Calculations on Hg₂MgTe₃ (P3̄m1, trigonal) with r2SCAN meta-GGA yield a formation energy per atom of -0.3 eV/atom.
Calculations on Pt₂Ni₃Cu₂Al₇ (Amm2, orthorhombic) with vdW-DF2 (remark: doubtful: it includes the strain energy of another functional's geometry) yield a formation energy per atom of -0.5 eV/atom.
Calculations on SrCu₂Zn (R3m, rhombohedral) with r2SCAN meta-GGA yield a formation energy per atom of -0.1 eV/atom.
With r2SCAN+rVV10, we obtain for Pb2AsI (R-3m) a formation energy per atom of -0.4 eV/atom.
Calculations on LaTa₄N₆ (Cmcm, orthorhombic) with r2SCAN meta-GGA yield a formation energy per atom of -1.4 eV/atom.
Calculations on LiCuAl₂Se₂S₂ (C2, monoclinic) with PBEsol+D3 yield a formation energy per atom of -1.0 eV/atom.
With MACE-MPA-0 (machine-learned potential), we obtain for TaWAl₆ (C2/m, monoclinic) a formation energy per atom of -0.3 eV/atom.
With r2SCAN+rVV10, we obtain for Ag₂HgGeTe₂S₂ (C2, monoclinic) a formation energy per atom of -0.2 eV/atom.
With DFT-LDA, we obtain for In₂Al₂P₃Sb (R3m, rhombohedral) (remark: doubtful: it includes the strain energy of another functional's geometry) a formation energy per atom of -0.2 eV/atom.
With SevenNet-0 (machine-learned potential), we obtain for U2CoPtSn (Pmc21) (remark: doubtful: it relaxed to a cell whose proportions differ from the given one's by over 8%) a formation energy per atom of -0.4 eV/atom.
With r2SCAN+SOC, we obtain for BaSnZnSb₂ (Cmc2₁, orthorhombic) (remark: doubtful: it includes the strain energy of another functional's geometry) a formation energy per atom of -0.5 eV/atom.
Calculations on Zr₄CoIr (I422, tetragonal) with r2SCAN meta-GGA yield a formation energy per atom of -0.5 eV/atom.
With r2SCAN meta-GGA, we obtain for Fe6GaGe (P4/mmm) a formation energy per atom of -0.1 eV/atom.
Calculations on LiCaAs (P6̄m2, hexagonal) with WC yield a formation energy per atom of -0.9 eV/atom.
Calculations on Ag₂Al (Immm, orthorhombic) with RPA@r2SCAN yield a formation energy per atom of 0.0 eV/atom.
With r2SCAN meta-GGA, we obtain for MgPd5P (P4/mmm) a formation energy per atom of -0.6 eV/atom.
With r2SCAN meta-GGA, we obtain for Sc₃Hf₃FeBi₂ (P6̄2m, hexagonal) a formation energy per atom of -0.4 eV/atom.
With r2SCAN meta-GGA, we obtain for Dy₃WO₆(BO₃) (P6₃, hexagonal) a formation energy per atom of -3.4 eV/atom.
With r2SCAN meta-GGA, we obtain for La3Pd6Sn5 (Pmmn) a formation energy per atom of -0.9 eV/atom.
With r2SCAN+U, we obtain for LaCoO3 (C2/c) a formation energy per atom of -2.5 eV/atom. Experiment gives LaCoO3 (R-3c) a formation enthalpy of -1232 kJ/mol (powder, 298.15 K, acid solution calorimetry).
Calculations on Cs₂Bi₆O₃S₆Cl₂ (C2/m, monoclinic) with r2SCAN+rVV10 yield a formation energy per atom of -1.1 eV/atom.
With r2SCAN meta-GGA, we obtain for FeCoB₂ (P2₁/m, monoclinic) a formation energy per atom of -0.2 eV/atom.
With r2SCAN+rVV10, we obtain for C2H2N10Rb2 (P21/c) a formation energy per atom of -0.1 eV/atom.
Calculations on Fr₂KScI₆ (Fm3̄m, cubic) with r2SCAN meta-GGA yield a formation energy per atom of -1.8 eV/atom.